At the r2SCAN level, Co4Al5Si (C2/m) shows an absorptive part of the interband relative permittivity at 3 eV of 6.5 and an absorptive part of the interband relative permittivity at 5 eV of 11.

At the r2SCAN level, SnMo6Se8 (R-3) shows a D_calc of 6.89 g cm⁻³, a signed distance to the hull of all other phases (positive above) of 28 meV atom⁻¹, an energy of cohesion of 4.39 eV atom⁻¹ and a N(EF) of 0.45 per eV per atom.

According to r2SCAN, Zr4RhC2 (Cmcm) has an ε1 at 633 nm of 0.87 and an imaginary part of the dielectric function at 633 nm of 15.

At the HSE12 level, Mn2S3 (R-3c) shows a calculated band-gap energy of 0.0 eV.

According to r2SCAN, Ba2TiVS6 (P-3m1) has a calculated band-gap energy of 0.2 eV.

At the r2SCAN+rVV10 level, C4H6O6 (P21) shows a single-crystal elastic constant C44 of 13.1 GPa, a single-crystal elastic constant C55 of 18.4 GPa, a single-crystal elastic constant C66 of 9.9 GPa, a single-crystal elastic constant C15 of -7.3 GPa, a single-crystal elastic constant C25 of -0.6 GPa and a single-crystal elastic constant C35 of -25.1 GPa.

At the rVV10 level, an ultrathin sheet of GeTe (P3m1) (2 layers thick) shows a cleavage energy Ecl of 0.5 J/m².

At the LDA level, KNaN2Cl (C2/m) shows a density of states within about 0.4 eV of the Fermi energy of 0.457 states/eV per atom.

According to r2SCAN+rVV10, Ba10In2N3 (C2/m) has a net spin moment of 0.1 μB/atom.

According to r2SCAN+rVV10, NdTe2Se (Cmcm) has an absorptive part of the interband relative permittivity at 3 eV of 3.2 and an absorptive part of the interband relative permittivity at 5 eV of 10.

According to r2SCAN+SOC, conduction-band electrons in w-InN (remark: The undoped crystal's own electrons and holes change the coefficient by 10 μV/K or more up to 10¹⁸ per cm³ at 600 K and up to 10¹⁹ at 900 K, and the second set's often at heavier doping and lower temperature too. Those values hang on the gap, and on giving electrons and holes the same relaxation time. r2SCAN usually makes a gap too narrow. HSE06 gives these bands a gap of 0.68 eV) has a maximum PF/τ at 300 K of 0.50 ×10¹⁰ W/(m K² s), a maximum PF/τ at 600 K of 1.9 ×10¹⁰ W/(m K² s) and a maximum PF/τ at 900 K of 3.9 ×10¹⁰ W/(m K² s).

According to r2SCAN, SrLaGa3O7 (Cmm2) (300 K) has a 50% thermal conductivity accumulation frequency of 57 cm⁻¹ and a 90% thermal conductivity accumulation frequency of 332 cm⁻¹.

At the r2SCAN level, AgCrHfSe4 (Imma) shows a Vzz(Ag) of -3.34 ×10²¹ V/m², an asymmetry parameter of the electric field gradient at Ag of 0.79, a Vzz(Cr) of -0.97 ×10²¹ V/m², an asymmetry parameter of the electric field gradient at Cr of 0.72, a size of the Cr NMR quadrupolar coupling CQ of 3.52 MHz and a highest nuclear quadrupole resonance frequency of chromium of 1.91 MHz.

At the r2SCAN level, VMnFeRu (F-43m) shows a heat of formation of -0.1 eV atom⁻¹.

At the r2SCAN level, BaCr10S16 (P-1) shows an electron DOS mass mde of 3.1 m_e, a NC (300 K) of 1.3e+20 cm⁻³, an E(next same-spin CB) − E(lowest CB) of 0.09 eV, an absolute energy difference between the majority- and minority-spin conduction band edges of 0.01 eV, a hole effective mass mp* of 5.4 m_e and a density of states effective mass of holes of 8.0 m_e.

According to HSE06, CrB-type YGe (Cmcm) ((001) biaxial strain, ε∥ = +1.6%, ε⊥ = 0) has a frequency of the lowest Γ-point optical mode (negative values denote imaginary frequencies) of 104.3 cm⁻¹.

As measured, HfIr3 (Pm-3m) at ambient pressure has a volume of 15.23 Å³/atom (diffraction). According to r2SCAN, L12 HfIr3 (at 2 gigapascals) has an average volume per atom of 15 Å^3/atom.

At the r2SCAN level, Ag2MgSiTe4 (I-42m) shows a powder d_eff of 67.3 pm/V, a maximum SHG coefficient d for parallel pump and harmonic polarizations of 91.9 pm/V and a Miller's rule coefficient Δ of 0.197 pm/V.

Experiment gives Cu2CdSnSe4 (I-42m) a density of 5.76 g/cm³ (tetragonal, experimental). At the r2SCAN+rVV10 level, stannite Cu2CdSnSe4 shows a D_calc of 5.78 g cm⁻³, a signed distance to the hull of all other phases (positive above) of 9 meV atom⁻¹, an energy of cohesion of 3.40 eV atom⁻¹ and a N(EF) of 0.00 per eV per atom.

At the r2SCAN+rVV10 level, C4H6NiS6 (P21/c) shows a heat of formation of -0.1 eV atom⁻¹.

According to r2SCAN+U, Sr3NiIrO6 (R-3c) has an electron occupation of the 3d subshell per nickel atom of 8.2, a barycentre of the filled part of the Ni 3d band referenced to the valence band edge Ev of -4.34 eV, an electron occupation of the 5d subshell per iridium atom of 6.7, a barycentre of the filled part of the Ir 5d band referenced to the valence band edge Ev of -3.70 eV, an electron occupation of the 2p subshell per oxygen atom of 5.2 and a barycentre of the filled part of the O 2p band referenced to the valence band edge Ev of -3.73 eV.

According to r2SCAN, a (310) slab of Zn2Sn2AsP3 (C2) (remark: may be polar) has a surface energy γ of 0.9 J/m².

At the r2SCAN+rVV10 level, Ba2InBiAs (P21/m) shows an occupied As 4p band centre relative to EF of -2.01 eV.

At the r2SCAN level, Fr3Mg2H7 (I4/mmm) shows an average volume per atom of 19 Å^3/atom.